When hexagonal K₃Pd₄Au₁₁ [P6/mmm, hexagonal] is calculated with r²SCAN, the calculated E_gap is 0.0 eV. When monoclinic CsSb₂F₇ [C2, monoclinic] is calculated with DD-r2SCANH with spin-orbit coupling, the calculated E_gap is 8.2 eV. We ran GGA-PBEsol on NbBe5 [P6/mmm] and found that its ω_ln is 35.6 meV, its London magnetic penetration depth of the defect-free crystal is 49 nm, its clean-limit coherence length is 192 nm, its superconducting gap anisotropy on the Fermi surface is 44 % and its λ⟨ω²⟩ is 1089 meV². We ran r²SCAN on monoclinic ThZrO₄ [P2₁/c, monoclinic] and found that its mass density is 8.14 g/cm3, its energy above the lowest-energy combination of other phases is 52 meV/atom and its cohesive energy (E_coh) is 7.73 eV atom⁻¹. We ran r2SCAN+rVV10 on monoclinic LaCI [C2/m, monoclinic] and found that its mass density is 5.44 g/cm3, its cohesive energy (E_coh) is 5.57 eV atom⁻¹ and its D(E_F) is 0.32 per eV per atom. When monoclinic Mg₄TeSe₃ [Cm, monoclinic] is calculated with PET-OMAD-S (machine-learned potential), the mean atomic volume is 28 Å3/atom. We ran SCAN on tetragonal La₂BiSb [P4/mmm, tetragonal] (remark: doubtful: it includes the strain energy of another functional's geometry) and found that its formation energy referenced to the Fm3̄m phases of LaSb and LaBi is 2.425 meV/atom. When monoclinic K₂PdI₂Br₄ [C2/m, monoclinic] is calculated with HSE, the calculated lowest direct bandgap is 1.32 eV. We ran r²SCAN on V2O2(CO3) [C2/c] and found that its mass density is 4.13 g/cm3, its cohesive energy (E_coh) is 6.09 eV atom⁻¹ and its D(E_F) is 0.17 per eV per atom. We ran r²SCAN on tetragonal Fr₂PoI₄Br₂ [I4/mmm, tetragonal] and found that its mean atomic volume is 46 Å3/atom. We ran r2SCAN+U+rVV10 on LiVMoCl6 [P312] and found that its mean atomic volume is 22 Å3/atom. When YRe2 [P63/mmc] is calculated with GGA-PBE, the mass density is 13.61 g/cm3, the energy above the lowest-energy combination of other phases is -167 meV/atom, the cohesive energy (E_coh) is 6.83 eV atom⁻¹ and the D(E_F) is 0.81 per eV per atom. We ran r2SCAN+rVV10 on Cs3LiAuI5 [P1] and found that its mass density is 4.96 g/cm3, its energy above the lowest-energy combination of other phases is 55 meV/atom and its cohesive energy (E_coh) is 2.83 eV atom⁻¹. When orthorhombic ReNF [Pna2₁, orthorhombic] (NSP calculation) is calculated with r²SCAN, the mass density is 10.83 g/cm3, the cohesive energy (E_coh) is 5.03 eV atom⁻¹ and the D(E_F) is 0.30 per eV per atom. When hexagonal YAgO₂ [P6₃/mmc, hexagonal] is calculated with LDA, the elastic stiffness c33 is 291.5 GPa, the elastic stiffness c44 is 8.76 GPa and the ν_H is 0.389. When tetragonal SrCd₂Ge₂ [I4/mmm, tetragonal] is calculated with PET-OMAD-S (machine-learned potential), the isotropic shear modulus μ (Hill approximation) is 17.36 GPa, the VRH-averaged elastic modulus E is 46.63 GPa, the elastic stiffness c11 is 83.17 GPa, the elastic stiffness c12 is 22.68 GPa, the elastic stiffness c13 is 41.68 GPa and the elastic stiffness c33 is 68.02 GPa. We ran r²SCAN on orthorhombic SrVO₃F [Pnma, orthorhombic] and found that its mean atomic volume is 15 Å3/atom. We ran MACE-MPA-0 (machine-learned potential) on rhombohedral Na₂BiSbO₆ [R3, rhombohedral] (remark: without LO-TO splitting) and found that its maximum zone-center phonon frequency (no LO-TO splitting) is 654 1/cm. When trigonal Ca₂OsH₆ [P3̄m1, trigonal] is calculated with r²SCAN, the mass density is 4.86 g/cm3 and the cohesive energy (E_coh) is 3.48 eV atom⁻¹. When MnTiO3 [R3c] is calculated with r2SCAN+rVV10, the maximum local magnetic moment is 4.04 Bohr magnetons, the spontaneous magnetization is 0.00 T and the energy change from FM to the most stable non-FM ordering is -45 meV per magnetic atom. Experimentally, MnTiO3 (R3c) has an ordered moment of 3.9 μB (for Mn, at 2 K, by neutron diffraction). We ran DD-r2SCANH on orthorhombic Li₂SiO₃ [Cmc2₁, orthorhombic] and found that its minimum direct energy gap less the fundamental gap with the dielectric-dependent hybrid DD-r²SCANH is 0.34 eV. We ran r²SCAN on hexagonal BaGe₂ [P6₃/mmc, hexagonal] and found that its mean atomic volume is 28 Å3/atom. Experimentally, BaGe2 (I41/amd) has a volume of 27.76 Å³/atom (diffraction). We ran r²SCAN on monoclinic Lu₄Zn₁₅ [C2/m, monoclinic] and found that its calculated E_gap is 0.0 eV. When tetragonal HfVCSi [P4/mmm, tetragonal] is calculated with GGA-PBEsol, the mean atomic volume is 14 Å3/atom.